Calculated properties

Task: estimate the DFT-HSE06 result for Sr2YMn2AlO7 (space group #46).
Answer: calculated E_g (direct) 2.63 eV

Task: estimate the DFT-HSE06 result for Y2MgSe4 (space group #227).
Answer: calculated E_g (direct) 2.17 eV, calculated fundamental gap including spin–orbit effects 2.02 eV and calculated E_g^dir (with SOC) 2.02 eV

Q: What does DFT-HSE06 give for PdPt2Sn3S3 (space group #29)?
A: The calculated E_g (direct) is 0.88 eV and the calculated fundamental gap including spin–orbit effects is 0.78 eV.

Task: estimate the DFT-HSE06 result for MnCr2Ti3(PO4)6 (space group #1).
Answer: calculated E_g (direct) 1.84 eV

Q: What does r2SCAN+rVV10 give for Zn2SiO4 (space group Pmn21) (no spin)?
A: The calculated E_g (direct) is 3.77 eV.
As measured, Zn2SiO4 (willemite, R-3) has a band gap of 5.4 eV.

Q: What does DFT-HSE06 give for YAuSnSeS2 (space group #63)?
A: The calculated E_g (direct) is 1.37 eV, the calculated fundamental gap including spin–orbit effects is 0.85 eV and the calculated E_g^dir (with SOC) is 1.31 eV.

Q: What does DFT-HSE06 give for Y6BiO12 (space group R-3)?
A: The calculated E_g (direct) is 1.52 eV.

Q: What does AM05 give for β-K3AlF6 (space group #87)?
A: The calculated E_g (direct) is 6.59 eV.

Task: estimate the r2SCAN+rVV10 result for Ge2TeS2 (space group #9).
Answer: calculated E_g (direct) 1.73 eV and calculated fundamental gap including spin–orbit effects 1.37 eV

Q: What does r2SCAN+U give for Gd3CuO6 (space group #36)?
A: The calculated E_g (direct) is 0.63 eV.

Q: What does DFT-HSE06 give for ZnC2H6 (space group #14)?
A: The calculated E_g (direct) is 5.67 eV and the calculated fundamental gap including spin–orbit effects is 5.48 eV.

Q: What does DFT-HSE06 give for ZrTiO4 (space group #29)?
A: The calculated E_g (direct) is 4.64 eV and the calculated fundamental gap including spin–orbit effects is 4.64 eV.
As measured, ZrTiO4 (alloy, Pbcn) has a band gap of 3.65 eV (diffuse reflectance at room temperature).

Task: estimate the DFT-HSE06 result for BaSr2RuO6 (space group #14).
Answer: calculated E_g (direct) 1.30 eV

Task: estimate the r2SCAN+rVV10 result for Al2Te3 (space group #11).
Answer: calculated E_g (direct) 0.77 eV
As measured, Al2Te3 (hexagonal, P63mc) has a band gap of 2.3 eV.

Task: estimate the DFT-HSE06 result for NbIrSn (space group #216).
Answer: calculated E_g (direct) 1.81 eV, calculated fundamental gap including spin–orbit effects 1.24 eV and calculated E_g^dir (with SOC) 1.79 eV

Q: What does DFT-HSE06 give for KLa3GeTe3 (space group #214)?
A: The calculated E_g (direct) is 0.59 eV and the calculated fundamental gap including spin–orbit effects is 0.45 eV.

Task: estimate the DFT-r2SCAN result for GeAs4S8 (space group #216).
Answer: calculated E_g (direct) 1.63 eV

Task: estimate the DFT-HSE06 result for ZnNi2TeO6 (space group #58).
Answer: calculated E_g (direct) 3.16 eV and calculated fundamental gap including spin–orbit effects 3.12 eV

Task: estimate the DFT-HSE06 result for Rb3Sc3NpS8 (space group R-3m).
Answer: calculated E_g (direct) 2.97 eV

Q: What does GW (G0W0 from r2SCAN) give for two-layer pseudowollastonite (CaSiO3)?
A: The calculated E_g (direct) is 7.99 eV, the QP renormalization factor Z_VBM is 0.80 and the Z_CBM is 0.87.

Task: estimate the r2SCAN+U result for PaNbVO6 (space group #163).
Answer: calculated E_g (direct) 1.27 eV and calculated fundamental gap including spin–orbit effects 1.19 eV

Q: What does r2SCAN+U give for CrVO3 (space group P-1)?
A: The calculated E_g (direct) is 1.11 eV.

Task: estimate the DFT-HSE06 result for CrSCl (space group Pmmn).
Answer: calculated E_g (direct) 1.88 eV

Task: estimate the r2SCAN+U result for NaCu(SO4)F (space group #15).
Answer: calculated E_g (direct) 2.58 eV

Q: What does DFT-HSE06 give for K2PbZn2Se4 (space group #12)?
A: The calculated E_g (direct) is 2.17 eV, the calculated fundamental gap including spin–orbit effects is 1.80 eV and the calculated E_g^dir (with SOC) is 1.96 eV.

Task: estimate the r2SCAN+U result for BeAlTiO3(BO3) (space group #146).
Answer: calculated E_g (direct) 3.82 eV

Q: What does DFT-HSE06 give for CdZn2S3 (space group Cc)?
A: The calculated E_g (direct) is 2.82 eV and the calculated fundamental gap including spin–orbit effects is 2.81 eV.

Q: What does DFT-HSE06 give for Sr2PtSnO6 (space group #14)?
A: The calculated E_g (direct) is 2.23 eV, the calculated fundamental gap including spin–orbit effects is 2.18 eV and the calculated E_g^dir (with SOC) is 2.18 eV.

Q: What does DFT-HSE06 give for C6H10INO2 (space group #2)?
A: The calculated E_g (direct) is 4.87 eV, the calculated fundamental gap including spin–orbit effects is 4.70 eV and the calculated E_g^dir (with SOC) is 4.71 eV.

Q: What does GW (G0W0 from r2SCAN) give for elpasolite Cs2AgSbCl6?
A: The calculated E_g (direct) is 3.87 eV, the QP renormalization factor Z_VBM is 0.77, the Z_CBM is 0.79, the calculated fundamental gap including spin–orbit effects is 2.66 eV and the calculated E_g^dir (with SOC) is 3.80 eV.

Task: estimate the DFT-HSE06 result for MnAlF5 (space group #15).
Answer: calculated E_g (direct) 6.20 eV

Q: What does DFT-HSE06 give for BiScUO6 (space group #163)?
A: The calculated E_g (direct) is 3.06 eV, the calculated fundamental gap including spin–orbit effects is 2.79 eV and the calculated E_g^dir (with SOC) is 2.79 eV.